formula; space group; system; experimental value; method; remark; calculated band gap [eV]
MoCo; P4/mmm; on the lattice of MoIr; -; HSE12s; -; 0.0
Ag4BeF6; Cc; -; -; DFT-r2SCAN; -; 1.1
Ga2Ge3Bi5; Pm; -; -; r2SCAN+rVV10; -; 0.0
ordered LiTa0.5Nb0.5O2; P-6m2; -; -; DFT-HSE06; -; 2.2
Cs4CdP2; R-3m; -; -; DFT-HSE06; -; 1.4
Rb15Ga(BF4)Br12Cl3; R3m; -; -; r2SCAN+rVV10; -; 4.3
CoRhSb2; P-3m1; -; -; DFT-HSE06; -; 0.0
CuMo2O7; P2/c; -; -; DFT-HSE06; -; 3.5
Na4U3S8; R-3m; -; -; r2SCAN+rVV10; -; 0.4
LuAlCl6; C2; -; -; r2SCAN0; -; 7.3
PbCdCoO4; Imma; -; -; DFT-HSE06; -; 0.9
VFe2Co; P4/mmm; -; -; DFT-r2SCAN; -; 0.0
PaHTeBr; R3m; -; -; DFT-HSE06; -; 1.8
Mn2SiO4; I-42d; -; -; DFT-HSE06; -; 3.9
Na7Co2O6; Cc; -; -; r2SCAN+U; -; 1.2
orthorhombic-I ZrO2; -; -; ZrO2 (phase not stated): band gap 5.7 eV (approximate); DFT-HSE06; -; 5.4
GaAl2As3; I-4m2; at 1 GPa; -; GW (G0W0 from r2SCAN); -; 2.0
Mn4NiGa5; P4/mmm; -; -; DFT-PBEsol; -; 0.0
SnBr2; C2/m; at 8 GPa; SnBr2 (Pnma) at ambient pressure: band gap 3.4 eV (powder, 300 K, diffuse reflectance); rVV10; -; 1.0
TiSe; P-6m2; -; -; DFT-r2SCAN; -; 0.0
Mg2AuCu3; R-3m; -; -; optB88-vdW; -; 0.0
Ba2PrOsO6; Fm-3m; -; -; DFT-HSE06; 4f levels left out; 1.9
WRuAg2; Ama2; -; -; vdW-DF-cx; -; 0.0
NaZn4As3; R-3m; -0.8% uniaxial strain along [11-20]; -; WC; doubtful: the gap is so narrow that the bands may be crossed or inverted; 0.1